Within PBEsol, tetragonal FeMo₂Pt₉ (space group #123) (using the Cr₂FePt₉ cell parameters) (remark: doubtful) is found to have an elastic constant C13 of 262.1 GPa, an elastic constant C33 of 421.6 GPa, an elastic constant C44 of 159.6 GPa, a largest spin moment on one atom of 3.192 μB, a Poisson's ratio (Hill average) of 0.329 and a longitudinal speed of sound in a polycrystal of 5.002 km/s.
orthorhombic AlMnSc (space group #74) was studied in PBEsol, where its lattice constant a equals 4.967 Å, its lattice constant b equals 5.250 Å, its lattice constant c equals 7.246 Å, its density equals 4.460 g/cm³ and its mean distance to the nearest neighbour equals 2.659 Å.
trigonal BaO₆TaTe (space group #163) was studied in HSE06, where its calculated band gap equals 0.00 eV.
Within HSE06, LiNbO2 (space group P63/mmc) is found to have a lattice thermal conductivity along a at 300 K by the Boltzmann equation in HSE06 of 24.09 W/(m K), a lattice thermal conductivity along b at 300 K by the Boltzmann equation in HSE06 of 24.09 W/(m K), a lattice thermal conductivity along c at 300 K by the Boltzmann equation in HSE06 of 4.68 W/(m K), a free path beyond which half of the heat is carried at 300 K by the Boltzmann equation in HSE06 of 19.7 nm, a mean lattice thermal conductivity with one isotope of each element at 300 K by the Boltzmann equation in HSE06 of 17.84 W/(m K) and a share of the heat-carrying phonons' scattering that is by four-phonon collisions at 300 K by the Boltzmann equation in HSE06 of 17.2 %.
Within PET-OMat-S (machine-learned potential), tetragonal CoFe₆Ni₃Pd₂ (space group #99) is found to have a volume of 12.0 Å³/atom.
tetragonal CuO₇Si₂Sr₂ (space group #113) was studied in r2SCAN and HSE06, where its largest shear thickness coupling k2 equals 1.6 %, its largest clamped film e31f equals 0.26 C/m² and its largest harvesting figure equals 0.9 GPa.
Within r2SCAN, La3GaSi3 (space group Imm2) is found to have an electrons per atom (filled shells, Ga 4p) of 2.2, a band centre from the Fermi level (filled shells, Ga 4p) of -3.18 eV, an electrons per atom (filled shells, Si 3p) of 2.8 and a band centre from the Fermi level (filled shells, Si 3p) of -2.94 eV.
Measurements on Er2O7Sn2 (Fd-3m) find a bulk modulus of 193 GPa (polycrystal, ultrasonic resonance). Within r2SCAN, cubic Er₂O₇Sn₂ (space group #227) is found to have a bulk modulus of 193 GPa.
Within HSE06, the Bi 4f7/2 core level of Bi4Si3O12 (space group I-43d) is found to have a binding energy from the valence band top of 155.61 eV.
cubic BiCs₂O₆Pu (space group #225) was studied in r2SCAN, where its nearest neighbours (Pu–O) equals 2.02 Å, its nearest neighbours (Bi–O) equals 2.39 Å and its nearest neighbours (Cs–O) equals 3.13 Å.
Within r2SCAN+rVV10 with HSE06 band edges, the Ta(110)–baddeleyite-structured ZrO₂(001) interface is found to have an electron barrier of 1.02 eV.
CuMnPtO6 (space group P-31c) was studied in r2SCAN, where its magnetisation equals 0.39 T and its spin polarisation at Fermi level equals -95 %.
Within r2SCAN+rVV10, a film of Co₂FeSi(100) [Fm-3m] on FeS₂(100) [Pa-3] (remark: this method failed a lab check: work of separation) is found to have a work of separation of 2.79 J/m².
Within r2SCAN, tetragonal NiRuTi₂ (space group #123) is found to have a mean interband ε2 from 800 to 2500 nm of 35.
Experimentally, unstrained CaF2 (Fm-3m) has an exciton binding energy of 1 eV (single crystal, from exciton peak to conduction band bottom, spectra accuracy about 0.6 eV, X-ray emission/quantum yield spectra). Experimentally, unstrained CaF2 (fluorspar, Fm-3m) has a refractive index of 1.434 (at 589 nm). Within HSE06+BSE, alpha-CaF₂ (uniaxial [110] strain of -2%) is found to have a binding energy of the lowest direct exciton of 1.307 eV, an energy of the lowest bright exciton of 8.399 eV and a refractive index at 589 nm with excitons of 1.574.
Within r2SCAN+U+rVV10, CaMg5Ni2O8 (space group I4/mmm) is found to have a bulk modulus of 168 GPa.
Within r2SCAN+rVV10, rhombohedral DyPr₃S₈Tl₄ (space group #166) is found to have a band centre from the valence band top (filled shells, S 3p) of -2.43 eV.
Within r2SCAN, orthorhombic BS₆Y₃ (space group #36) is found to have an electrons per atom (filled shells, Y 4d) of 1.7, an electrons per atom (filled shells, B 2p) of 2.2, an electrons per atom (filled shells, S 3p) of 4.7 and a band centre from the valence band top (filled shells, S 3p) of -2.18 eV.
Within GW (G0W0@PBE), WC-type CMo is found to have a density of states within about 0.2 eV of the Fermi level of 0.190 states/eV per atom and a mean Fermi velocity of 5.431 10⁵ m/s.
Within r2SCAN+rVV10 shifted to the HSE06 gap, monoclinic NdS₄SmTl₂ (space group #10) (remark: 4f levels left out) is found to have a calculated onset above band gap of 0.89 eV, an onset of direct absorption at 10 per μm of 3.81 eV, a direct absorption at 589 nm of 0.00 per μm and an efficiency of an ideal solar cell 0.5 μm thick by direct absorption of 3.1 %.
hexagonal AgCaP (space group #189) was studied in r2SCAN, where its states at the Fermi level equals 0.002 per eV per atom.
Within r2SCAN+rVV10, Si–B–Al–O–N glass (20.4 at.% Si, 15.4 at.% B, 5.8 at.% Al, 30.4 at.% O and 28.1 at.% N) (remark: a learned potential made the glass) is found to have a harmonic heat capacity (100 K) of 0.222 J/(g K), a harmonic heat capacity (150 K) of 0.381 J/(g K), a harmonic heat capacity (200 K) of 0.526 J/(g K), a harmonic heat capacity (250 K) of 0.653 J/(g K), a harmonic heat capacity (300 K) of 0.763 J/(g K) and a harmonic heat capacity (400 K) of 0.934 J/(g K).
Within HSE06, trigonal BaILuO₆ (space group #149) (+1% isotropic strain within the (0001) plane) is found to have a volume of 16.7 Å³/atom.
Within r2SCAN, trigonal BaIrO₆Te (space group #149) is found to have a bulk over shear modulus of 2.61, a longitudinal sound speed of 4.78 km/s, a transverse sound speed of 2.41 km/s, a mean sound speed of 2.70 km/s, a Debye temperature of 322 K and a minimum lattice thermal conductivity of 0.86 W/(m K).